gupeiite (Fe3Si): theory against experiment

C12. Calculations give 180.6 GPa with optB86b-vdW, 228 GPa with DFT (LDA), 170 GPa with DFT-r2SCAN, 160 GPa with vdW-DF2, 184.8 GPa with DFT-PBEsol, 347 GPa with DFT-HSE06, 178 GPa with revPBE, 161.3 GPa with MACE-MPA-0 (machine-learned potential), 182 GPa with revPBE+D3, 178 GPa with BEEF-vdW, 184 GPa with optB88-vdW, 192 GPa with vdW-DF-cx, 175 GPa with RPBE and 180.8 GPa with DFT-PBE. Experiment gives 156 GPa (single crystal, 293 K, ultrasonic).

C11. Calculations give 284 GPa with DFT-PBE, 304 GPa with rev-vdW-DF2, 292 GPa with optB88-vdW, 270 GPa with revPBE, 311 GPa with revPBE+D3, 310.6 GPa with DFT-PBEsol, 298.7 GPa with optB86b-vdW, 185.1 GPa with DFT-r2SCAN, 268.2 GPa with MACE-MPA-0 (machine-learned potential), -124.2 GPa with DFT-HSE06, 254 GPa with BEEF-vdW, 306 GPa with SevenNet-0 (machine-learned potential), 356 GPa with DFT (LDA) and 302 GPa with PBE+D3. Experiment gives 232 GPa (single crystal, 293 K, ultrasonic) and 234.09 GPa (DO3).

Thermal expansion at 300 K. Calculations give 16.8 10⁻⁶/K with DFT-r2SCAN. Measurements give 14.4 10⁻⁶/K (298 K), 11 10⁻⁶/K (BiF3 type (D03)) and 12 10⁻⁶/K (polycrystal, 273 K, dilatometry).

Debye temperature. Calculations give 567 K with DFT-PBEsol, 563 K with PBE+D3, 512 K with revPBE, 374 K with r2SCAN+rVV10, 548 K with vdW-DF3-opt2, 549 K with optB86b-vdW, 536 K with DFT-PBE, 407.5 K with SevenNet-0 (machine-learned potential), 493 K with BEEF-vdW, 470 K with BLYP, 493 K with DFT-HSE06, 390 K with r2SCAN+D3, 345 K with DFT-r2SCAN and 579 K with DFT (LDA). In the lab it is 437 K (calorimetric), 477 K, 501 K (from elastic constants at 0 K) and 435 K.

Resistivity at 300 K. Calculations give 25.52 μΩ cm with phonons alone in PBEsol, with the spins held in order, at 300 K and 26 μΩ cm with DFT-PBEsol. Experiment gives 130 μΩ cm (298 K).

Volume. Calculations give 12.47 Å³/atom with B3LYP, 10.96 Å³/atom with optB88-vdW, 10.67 Å³/atom with vdW-DF-cx, 10.23 Å³/atom with DFT (LDA), 11.11 Å³/atom with BEEF-vdW, 11.85 Å³/atom with DFT-HSE06, 12.18 Å³/atom with PBE0, 10.57 Å³/atom with DFT-PBEsol, 11.61 Å³/atom with HSE06+D3, 10.67 Å³/atom with PBE+D3, 11.45 Å³/atom with HSEsol, 11.46 Å³/atom with BLYP, 10.99 Å³/atom with DFT-PBE and 11.63 Å³/atom with vdW-DF2. Measurements give 11.24 Å³/atom (diffraction) and 11.34 Å³/atom (diffraction).

Young's modulus. Calculations give 287.6 GPa with DFT-PBEsol, 222 GPa with RPBE, 214 GPa with r2SCAN0, 200 GPa with vdW-DF2, 268 GPa with vdW-DF3-opt2, 195 GPa with DFT-HSE06, 248.7 GPa with PET-OMat-S (machine-learned potential), 307 GPa with DFT (LDA), 323 GPa with MS2, 282 GPa with PBE+D3, 249.2 GPa with DFT-PBE, 205 GPa with PBE0, 137 GPa with DFT-r2SCAN and 254.4 GPa with rVV10. Experiment gives 203.07 GPa, 228 GPa (experimental value quoted from Rausch and Kayser) and 200 GPa (polycrystal, 293 K, flexural resonance).

Band gap. Calculations give 0.00 eV with revPBE, 0.00 eV with HSEsol, 0.00 eV with DFT-PBE, 0.00 eV with DFT (LDA), 0.00 eV with AM05, 0.00 eV with DFT-r2SCAN, 0.00 eV with DFT-HSE06, 0.00 eV with PBEsol+DMFT, 0.00 eV with LDA+SOC, 0.00 eV with LDA (VWN), 0.00 eV with MN15-L, 0.00 eV with DFT-PBEsol, 0.00 eV with MVS and 0.00 eV with RPBE+SOC. In the lab it is 0 eV (metallic, no gap).

Shear modulus. Calculations give 89.4 GPa with revPBE, 96.93 GPa with PET-OMat-S (machine-learned potential), 95.35 GPa with DFT-PBE, 117 GPa with DFT (LDA), 73.8 GPa with BLYP, 114 GPa with AM05, 78.5 GPa with DFT-HSE06, 111.6 GPa with DFT-PBEsol, 127 GPa with MS2, 50 GPa with DFT-r2SCAN, 117 GPa with revTPSS, 94.5 GPa with optB88-vdW, 83.9 GPa with PBE0 and 86 GPa with r2SCAN0. Measurements give 88 GPa (experimental value quoted from Rausch and Kayser).

Density. Calculations give 7.31 g/cm³ with DFT-r2SCAN, 7.676 g/cm³ with DFT-PBEsol, 7.64 g/cm³ with OFR2 and 7.392 g/cm³ with DFT-PBE. In the lab it is 7.25 g/cm³ (D0_3, from lattice parameters), 7.182 g/cm³ (D0_3, X-ray), 7.191 g/cm³ (single crystal, 293 K) and 7.24 g/cm³ (X-ray).